Within r2SCAN, Mn3Fe7B10 (manganese iron boride) (Pccn, No. 56) is found to have a largest atomic moment of 2.31 μB, a magnetisation of 1.38 T, a size of the spin polarisation at Fermi level of 26 % and a lead of parallel spins over the best other order of 16 meV per magnetic atom.

Within r²SCAN+U, CuCo2O3 (copper cobalt oxide) (P3m1, No. 156) is found to have a largest atomic moment of 2.35 μB, a magnetisation of 0.00 T and a lead of parallel spins over the best other order of -92.7 meV per magnetic atom.

AgV2O6 (silver vanadium oxide) (C2/c, No. 15) was studied in r²SCAN+U, where its largest atomic moment equals 0.46 μB, its magnetisation equals 0.00 T and its lead of parallel spins over the best other order equals -4 meV per magnetic atom.

Within r²SCAN+U, CuV2O6 (P-1) (remark: the magnetic order is undecided) is found to have a largest atomic moment of 0.71 μB, a magnetisation of 0.11 T and a lead of parallel spins over the best other order of 0.0 meV per magnetic atom. Experiment gives CuV2O6 (P-1) an ordered moment of 0.7 μB (triclinic, for Cu, 0 K, powder neutron diffraction with NMR extrapolation).

CoMoF7 (cobalt molybdenum fluoride) (P-1, No. 2) was studied in r²SCAN+U+rVV10, where its largest atomic moment equals 2.63 μB, its magnetisation equals 0.00 T and its lead of parallel spins over the best other order equals -17 meV per magnetic atom.

Within r2SCAN, CePd2Al3 intermetallic (P6/mmm, No. 191) is found to have a largest atomic moment of 0.86 μB, a magnetisation of 0.00 T, a size of the spin polarisation at Fermi level of 0.00 % and a lead of parallel spins over the best other order of -28 meV per magnetic atom. Experiment gives CePd2Al3 (P6/mmm) an ordered moment of 0.47 μB (for Ce, at a low temperature, by neutron diffraction, on an annealed polycrystal).

Ca5Nb3O12 (P21/c) was studied in r2SCAN, where its largest atomic moment equals 0.33 μB, its magnetisation equals 0.00 T and its lead of parallel spins over the best other order equals -2 meV per magnetic atom.

Within r²SCAN+rVV10, Co2FeRuS5 (cobalt iron ruthenium sulfide) (I-4, No. 82) is found to have a largest atomic moment of 2.88 μB, a magnetisation of 0.06 T, a size of the spin polarisation at Fermi level of 11 % and a lead of parallel spins over the best other order of -71 meV per magnetic atom.

Mn2CoPo3 (P63/mmc, No. 194) was studied in r2SCAN, where its largest atomic moment equals 4.40 μB, its magnetisation equals 0.85 T, its size of the spin polarisation at Fermi level equals 96 % and its lead of parallel spins over the best other order equals 22 meV per magnetic atom.

Zr5TiN2 (zirconium titanium nitride) (P-6m2, No. 187) was studied in r2SCAN (remark: the magnetic order is undecided), where its largest atomic moment equals 0.35 μB, its magnetisation equals 0.04 T, its size of the spin polarisation at Fermi level equals 8 % and its lead of parallel spins over the best other order equals 0.0 meV per magnetic atom.

Within r2SCAN, Co2Hf2NbN5 (cobalt hafnium niobium nitride) (P1, No. 1) is found to have a largest atomic moment of 1.92 μB and a lead of parallel spins over the best other order of -49 meV per magnetic atom.

Within HSE06, Ca23CuF48 (calcium copper fluoride) (Cmmm, No. 65) (remark: the magnetic order is undecided) is found to have a largest atomic moment of 0.84 μB and a magnetisation of 0.01 T.

BiFeO3 (bismuth iron oxide) (Cc, No. 9) was studied in HSE06, where its largest atomic moment equals 3.79 μB, its magnetisation equals 0.00 T and its lead of parallel spins over the best other order equals -137 meV per magnetic atom. In the lab, BiFeO3 (R3c) shows a saturation magnetisation of 0.0013 T (298 K, approximate, epitaxial film of an antiferromagnet). In the lab, BiFeO3 (rhombohedrally distorted perovskite, R3c) shows an ordered moment of 4.11 μB (single crystal, for Fe).

Within r2SCAN, NbMn4Rh3 intermetallic (P-6m2, No. 187) is found to have a largest atomic moment of 3.85 μB, a magnetisation of 0.69 T, a size of the spin polarisation at Fermi level of 27 % and a lead of parallel spins over the best other order of -176 meV per magnetic atom.

Within r²SCAN+U, Fe3ScO6 (iron scandium oxide) (Pna21, No. 33) is found to have a largest atomic moment of 3.89 μB, a magnetisation of 0.00 T and a lead of parallel spins over the best other order of -200 meV per magnetic atom.

Within r²SCAN+U, Mg2FeScMo2O8 (Pmma, No. 51) is found to have a largest atomic moment of 3.75 μB, a magnetisation of 0.00 T and a lead of parallel spins over the best other order of -193 meV per magnetic atom.

Ca6Zr7Tc(BO3)14 (R-3) was studied in r2SCAN (remark: the magnetic order is undecided), where its largest atomic moment equals 3.65 μB.

Within r2SCAN, Ca2VO3 (calcium vanadium oxide) (Immm, No. 71) is found to have a largest atomic moment of 1.44 μB, a magnetisation of 0.00 T and a lead of parallel spins over the best other order of -111 meV per magnetic atom.

Within r2SCAN, PrNdSb (praseodymium neodymium antimonide) (I4/mmm, No. 139) (remark: 4f moments left out) is found to have a largest atomic moment of 0.25 μB, a magnetisation of 0.10 T, a size of the spin polarisation at Fermi level of 33 % and a lead of parallel spins over the best other order of 7 meV per magnetic atom.

Within r2SCAN, MnNi2Zn (Fm-3m) is found to have a largest atomic moment of 3.63 μB, a magnetisation of 1.22 T, a size of the spin polarisation at Fermi level of 26 % and a lead of parallel spins over the best other order of 81 meV per magnetic atom.

Be4Ti2O7 (beryllium titanium oxide) (Cmc21, No. 36) was studied in r2SCAN, where its largest atomic moment equals 1.16 μB, its magnetisation equals 0.21 T and its lead of parallel spins over the best other order equals 1 meV per magnetic atom.

V2NF3 (P4/mmm) was studied in r²SCAN+U, where its largest atomic moment equals 1.52 μB, its magnetisation equals 0.00 T and its lead of parallel spins over the best other order equals -101 meV per magnetic atom.

MgPdV2O6 (magnesium palladium vanadium oxide) (C2/m, No. 12) was studied in r²SCAN+U (remark: the magnetic order is undecided), where its largest atomic moment equals 0.37 μB, its magnetisation equals 0.03 T, its size of the spin polarisation at Fermi level equals 28 % and its lead of parallel spins over the best other order equals 0.0 meV per magnetic atom.

Within HSE06, Ca5MnO6 (calcium manganese oxide) (C2/m, No. 12) (remark: the magnetic order is undecided) is found to have a largest atomic moment of 4.36 μB and a lead of parallel spins over the best other order of 0.0 meV per magnetic atom.